Simulation summary

Formula  Symmetry  Case  Functional  V/N [Å³ per atom]  experiment
Hf$_2$ZrCN$_2$  Immm, No. 71  -  r2SCAN+SOC  12  -
K4Pa3UN8  R-3m  -  DFT-r2SCAN  18  -
Sn$_3$GeSi$_6$  R3m, No. 160  -  GFN1-xTB (tight binding)  25  -
Rb$_2$Sn$_4$O$_7$  P$\bar{1}$, No. 2  -  DFT-r2SCAN  18  -
GdB6  Pm-3m  -  DFT-PBE  10  volume = 9.93 Å³/atom (diffraction)
Fe$_3$Ni$_2$Pd$_6$Si$_2$  I$\bar{4}$3m, No. 217  -  DFT-r2SCAN  13  -
rock-salt sodium bromide  Fm$\bar{3}$m, No. 225  -  PET-OMAD-S (machine-learned potential)  26  volume = 26.65 Å³/atom (305 K, diffraction)
Zr$_3$Cu$_5$  P4/mmm, No. 123  -  DFT-r2SCAN  16  -
MgIr2Ga2  P4/mbm  -  DFT-r2SCAN  15  -
Ti$_4$PdPt  P4/mmm, No. 123  -  DFT-r2SCAN  16  -
VCr$_7$  Pm$\bar{3}$, No. 200  -  DFT-r2SCAN  12  -
La$_7$OsCl$_{12}$  R$\bar{3}$, No. 148  -  r2SCAN+rVV10  32  -
half-Heusler LuNiSb  F-43m  -  DFT-r2SCAN  20  volume = 20.04 Å³/atom (diffraction)
PdSnSe  Pca21  -  DFT-r2SCAN  21  -
NaLaSn$_2$(P$_2$S$_6$)$_2$  P1, No. 1  -  DFT-r2SCAN  23  -
Ni3CuN  Pm-3m  -  DFT-r2SCAN  10  -
CuCdAlS$_3$  Cm, No. 8  -  DFT-r2SCAN  20  -
Tl$_2$CaGeBr$_6$  R3, No. 146  -  r2SCAN+rVV10  33  -
VMo$_2$Si$_3$C$_6$  P3m1, No. 156  uniaxial strain ∥ [1$\bar{1}$00]: +3%  mBEEF  11  -
Ge$_7$Si  Cm, No. 8  uniaxial strain ∥ [100]: +2.25%  Tersoff (force field)  23  -
CeHo$_5$N$_6$  C2/m, No. 12  -  DFT-r2SCAN  15  -
Hf$_2$TiPt$_9$  P$\bar{3}$m1, No. 164  (0001)-plane biaxial strain: -1.5%  DFT-r2SCAN  15  -
MgAl$_2$Te$_4$  R$\bar{3}$m, No. 166  -  BEEF-vdW  33  -
CrB$_2$C$_2$  Pnnm, No. 58  -  DFT-r2SCAN  8  -
CdI2-type zirconium(IV) telluride  -  -  BEEF-vdW  32  -
Sr2NpTe4  Pbam  -  r2SCAN+rVV10  37  -
HfSnO$_4$  Cmmm, No. 65  -  DFT (LDA)  12  -
Ti$_2$TaPd  P4/mmm, No. 123  -  EAM (force field)  17  -
KScTe$_2$  R$\bar{3}$m, No. 166  -  r2SCAN+D3(BJ)-ATM  32  -
TaMo$_7$  P4/mmm, No. 123  -  DFT-HSE06  16  -
La$_2$VTe$_4$  Imma, No. 74  -  r2SCAN+rVV10  33  -
Pd$_6$AgZn$_2$  Fmmm, No. 69  -  DFT-r2SCAN  15  -